DFT results

With PET-MAD-S 1.6 (machine-learned potential), we obtain for Pd3Au4Cu in C2/m, no. 12 (remark: without LO-TO splitting) a maximum zone-center phonon frequency (no LO-TO splitting) of 182 1/cm. Calculations on MnZn5 in Cm, no. 8 with r2SCAN yield a resistivity–mean free path product along the worst axis of 20.5 ×10⁻¹⁶ Ω m². Calculations on Ag5Sc2F12 in C2/m with HSE06 yield a calculated bandgap energy of 1.7 eV. Calculations on TiWSe2Te2 in P3m1, no. 156 (cell parameters taken from NbWSe2Te2) with r²SCAN+rVV10 (remark: without LO-TO splitting) yield a maximum zone-center phonon frequency (no LO-TO splitting) of 329 1/cm. Calculations on CaMgPCl in P6_3mc, no. 186 with HSE06 yield a calculated minimum direct band gap of 3.28 eV, a theoretical density of 2.21 g/cc and a decomposition energy (negative if stable) of 63 meV per atom. With LDA, we obtain for Ru2CuAl9 in P-3m1 a density of states N(E) averaged over approximately E_F ± 0.4 eV of 0.348 states/eV per atom. Calculations on Ni7Si3 in C2/m, no. 12 with r2SCAN yield an elastic stiffness C11 of 337 GPa, an elastic stiffness C12 of 205 GPa, an elastic stiffness C13 of 144 GPa, an elastic stiffness C22 of 308 GPa, an elastic stiffness C23 of 137 GPa and an elastic stiffness C33 of 347 GPa. Calculations on non-crystalline 55ZnO·26SiO2·19SnO2 with r2SCAN (remark: a learned potential made the glass) yield a static relative permittivity ε_r of 10.501. Calculations on a two-dimensional structure of Sc3CF3 in R-3, no. 148 (layer count 1) with r²SCAN+D3(BJ) yield an E_form of -2.7 eV atom⁻¹. With vdW-DF3-opt2, we obtain for Cu5Au2Al in I4/mmm a volume per atom of 13 Å³ per atom. With mTASK, we obtain for CsAgCdSe2 in I-4m2 an optical reflectivity at a wavelength of 589 nm of 15.02 %, a n(589 nm) of 2.265, a k (589 nm) of 0.000, a n(193 nm) of 2.444 and a k (193 nm) of 1.033. Calculations on KSbP2S6 in P21 with r2SCAN yield a volume per atom of 26 Å³ per atom. In the lab, it shows a volume of 24.63 Å³/atom (293 K, diffraction). Calculations on NiIr in Cm, no. 8 with r2SCAN yield a magnetic moment of 0.6 μB/atom. Calculations on MgAu2Zn2 in I4/mmm, no. 139 with r2SCAN yield a volume per atom of 17 Å³ per atom. Calculations on RbNaCeBr6 in P-31c with r²SCAN+rVV10 yield an effective mass of holes in the a–b plane of 18 m₀ and a hole effective mass along the c axis of 8.2 m₀. Calculations on a (100)-cut slab of LaCoPO (around 10 angstroms thick, outermost lanthanum swapped out for yttrium) with HSE06 yield a calculated bandgap energy of 0.0 eV. Calculations on Ga2In2As3Sb in P3m1, no. 156 with HSE06 yield a θ_D from the mean sound velocity of 272.0 K. With r2SCAN, we obtain for Sr6RhPt2 in P-31m a shear modulus of elasticity of 14.0 GPa, an elastic modulus (E) of 36.5 GPa, a ν of 0.31, a theoretical density of 5.13 g/cc, an incompressibility K of 31.3 GPa and a universal elastic anisotropy index of 0.33. With r2SCAN, we obtain for Cu2ZrTeSeS in C2/m a VBM-referenced center of mass of the occupied Te 5p partial DOS of -2.93 eV, an electron occupation of the 4p subshell per selenium atom of 4.8, a VBM-referenced center of mass of the occupied Se 4p partial DOS of -4.04 eV, an electron occupation of the 3p subshell per sulfur atom of 4.7 and a VBM-referenced center of mass of the occupied S 3p partial DOS of -4.27 eV. Calculations on NiMnF8 in P-421m with HSE06 yield a calculated minimum direct band gap of 3.13 eV. Calculations on Cs3ErSc2Te6 in C2/m, no. 12 with r²SCAN+rVV10 (remark: 4f levels left out) yield a hull distance of 4 meV per atom, a theoretical density of 5.41 g/cc and a DFT+SOC formation energy of -1.521 eV atom⁻¹. With vdW-DF2, we obtain for FrCsPtH2 in P4/mmm, no. 123 (2/2 SL) an electron effective mass m* of 0.43 m₀. Calculations on RaCrF4 in I4/mcm, no. 140 with r²SCAN+U yield a radium electric field gradient (V_zz) of 11.8 ×10²¹ V/m², a Ra quadrupolar asymmetry parameter η_Q of 0.00, a chromium electric field gradient (V_zz) of 2.82 ×10²¹ V/m², a Cr quadrupolar asymmetry parameter η_Q of 0.17, a magnitude of the Cr quadrupole coupling constant of 10.2 MHz and a highest nuclear quadrupole resonance frequency of chromium of 5.15 MHz. Calculations on BiMnWO6 in Cc, no. 9 with r²SCAN+U yield a hull distance of 47 meV per atom and a theoretical density of 7.68 g/cc. With r2SCAN, we obtain for KNa2AuO2 in Pnnm, no. 58 a shear modulus of elasticity of 21.1 GPa, an elastic modulus (E) of 53.1 GPa, a ν of 0.26, a theoretical density of 4.86 g/cc, an incompressibility K of 35.1 GPa and a universal elastic anisotropy index of 1.5. With HSE06, we obtain for rhombohedral BaTiO3 in R3m, no. 160 a calculated bandgap energy of 4.0 eV. Experiment gives BaTiO3 (P4mm) a band gap of 3.3 eV (n-type). Calculations on Mo6Co7 in R-3m with r2SCAN yield a L* (CIELAB colour) of 82, an a* value of 3, a color parameter b* of 1 and a CIELAB chroma C* of 3. Calculations on BiSbGeO5 in Cm with BEEF-vdW yield a volume per atom of 15 Å³ per atom. Calculations on LaCuMgSe3 in P2_1/m, no. 11 with r2SCAN yield a static ε_r of 18. With r2SCAN, we obtain for HfFe3As4 in Pm, no. 6 a max. atomic moment of 2.90 μB, a magnetization of 0.00 T, a magnitude of the spin polarization at the Fermi level of 0.00 % and a ferromagnetic stabilization energy relative to the lowest competing magnetic order of -53 meV per magnetic atom. With r2SCAN, we obtain for Ca2Pt4SnSi3 in P-4m2 an interband imaginary permittivity ε″ at 0.5 eV of 62, an interband imaginary permittivity ε″ at 0.75 eV of 47, an interband imaginary permittivity ε″ at 1 eV of 42, an interband imaginary permittivity ε″ at 1.25 eV of 30, an interband imaginary permittivity ε″ at 1.5 eV of 21 and an interband imaginary permittivity ε″ at 2 eV of 15. With r²SCAN, with independent particles, we obtain for BaBeSi in P4/nmm, no. 129 an imaginary refractive index k of the film at 365 nm of 2.62 and a film n at 365 nm of 2.71.